- Be (P63/mmc, 1538 K): Enthalpy of the hcp to bcc transformation of beryllium, H(bcc) minus H(hcp), at the transition temperature of 1538 K and ambient pressure; positive means bcc lies higher (uncertainty about 10%): value (experimental) 7950 J/mol
- GeV4S8 (F-43m, cubic to orthorhombic, 30.5 K): latent heat of the Jahn-Teller transition near 30.5 K: value (experimental) 220 J/mol
- Ca (Fm-3m): Enthalpy of the fcc to bcc transition of calcium at ambient pressure, near 716 K: H(bcc) minus H(fcc), positive meaning that bcc lies higher (uncertainty 75 J/mol): value (experimental) 930 J/mol
- SrFe2As2 (I4/mmm, tetragonal to orthorhombic, 205 K): latent heat at the magnetostructural transition T0: value (experimental) 200 J/mol
- BaTiO3 (P4mm, 403 K): Latent heat absorbed when BaTiO3 goes from tetragonal (P4mm) to cubic (Pm-3m) at the Curie point: lower end of the measured range of 196-209 J/mol: value (experimental) 196 J/mol
- MgGeO3 (C2/c, powder, 973 K): Enthalpy of the transition of MgGeO3 from C2/c clinopyroxene to R-3 ilmenite, H(ilmenite) minus H(clinopyroxene), per mole of MgGeO3 at 973 K and ambient pressure; positive means ilmenite is higher in enthalpy (uncertainty 561 J/mol): value (experimental) 7808 J/mol
- Be (Im-3m): Enthalpy of the hcp to bcc transformation of beryllium at 1269 °C and ambient pressure, H(bcc) minus H(hcp); positive means hcp lies lower, so bcc to hcp releases this heat (±500 J/mol): value (experimental) 6100 J/mol
- BaTiO3 (Amm2, powder, 252 K): Enthalpy of the orthorhombic-to-tetragonal transition (heat absorbed on heating, at 252 K) of BaTiO3 with 5% of the Ba replaced by Pb; Pb lowers it from the 163 J/mol measured for undoped BaTiO3 in the same work: value (experimental) 130 J/mol
- PbO (Pbcm, powder, 298 K): Transition enthalpy per mole of PbO at 298 K, H(Pbcm massicot) minus H(P4/nmm litharge), uncertainty 300 J/mol. Positive means P4/nmm lies lower, so going from Pbcm to P4/nmm releases this heat: value (experimental) 1648 J/mol
- AuSe (C2/m, powder, 298.15 K): Standard enthalpy of formation of the alpha form of AuSe (C2/m) from the elements at 298.15 K, per mole of AuSe; negative is exothermic. The same study gives -3766 J/mol for the beta form (also C2/m), so alpha lies lower, an order that later EMF work disputes: value (experimental) -7950 J/mol